{"compound": "β-YPS", "method": "an estimate of Ce³⁺'s light (r²SCAN+U ΔSCF and a learned potential's force constants)", "estimated Stokes shift of Ce³⁺ [eV]": 0.20, "estimated width of each of Ce³⁺'s two emission bands at 300 K [meV]": 189}
{"compound": "δ′-strontium metasilicate", "space_group": "P2_1/c, no. 14", "method": "an estimate of Ce³⁺'s light (r²SCAN+U ΔSCF and a learned potential's force constants)", "estimated Stokes shift of Ce³⁺ [eV]": 0.24, "estimated width of each of Ce³⁺'s two emission bands at 300 K [meV]": 195}
{"compound": "PbCa3Se4", "space_group": "Pmmm, no. 47", "method": "an estimate of Ce³⁺'s light (r²SCAN+U ΔSCF and a learned potential's force constants)", "estimated Stokes shift of Ce³⁺ [eV]": 0.14, "estimated width of each of Ce³⁺'s two emission bands at 300 K [meV]": 147}